DFT results

Within r2SCAN, Ti3Fe2Pd2As4 (Pm, #6) is found to have a volume per atom of 16.0 Å³/atom.
NbSbAs2O8 (Pc) (no spin) was studied in r²SCAN+rVV10, where its volume per atom equals 12.8 Å³/atom.
Within r2SCAN, Tl2ThU3O12 (R-3m, #166) is found to have a volume per atom of 20.7 Å³/atom.
Within HSE06, NiCuSb2 (P-3m1) (-2% biaxial strain in the (11-20) plane) is found to have a volume per atom of 17.8 Å³/atom. Experimentally, unstrained NiCuSb2 (P-3m1) has a volume of 18.26 Å³/atom (diffraction).
MgInRhO4 (P4122, #91) was studied in r2SCAN, where its volume per atom equals 11.9 Å³/atom.
Within r2SCAN, K2Sn2Se3 (I213, #199) is found to have a volume per atom of 36.4 Å³/atom.
Within r2SCAN, Na2B6Se3 (R-3c, #167) is found to have a volume per atom of 16.1 Å³/atom.
Within r2SCAN, CaAg(SeO3)2 (C2/c, #15) is found to have a volume per atom of 15.0 Å³/atom.
Na2LiRhH4 (Cmcm, #63) was studied in r2SCAN, where its volume per atom equals 12.0 Å³/atom.
Zr3O (P6222, #180) was studied in PBEsol, where its volume per atom equals 17.4 Å³/atom. In experiments on Zr3O (R-3c), the volume is 17.83 Å³/atom (diffraction).
AlAsSSe3 (P1, #1) (+1.6% uniaxial deformation along [010]) was studied in PET-MAD-S 1.6 (machine-learned potential), where its volume per atom equals 27.2 Å³/atom.
Cs4PI (R-3m, #166) was studied in HSE06, where its volume per atom equals 57.7 Å³/atom.
Ce4TiO4S4 (C2/m) was studied in r2SCAN, where its volume per atom equals 19.8 Å³/atom.
thortveitite-type Mn2As2O7 was studied in PET-OMat-S (machine-learned potential) (remark: not the ground state), where its volume per atom equals 13.3 Å³/atom. Experimentally, it has a volume of 12.57 Å³/atom (295 K, diffraction).
BaCu4TiO(PO4)4 (P4212) was studied in r²SCAN+U, where its volume per atom equals 12.2 Å³/atom. In the lab, BaCu4TiO(PO4)4 (P4212) shows a volume of 12.16 Å³/atom (294 K, diffraction).
NiAgAl2 (Fm-3m, #225) was studied in HSE06, where its volume per atom equals 13.9 Å³/atom.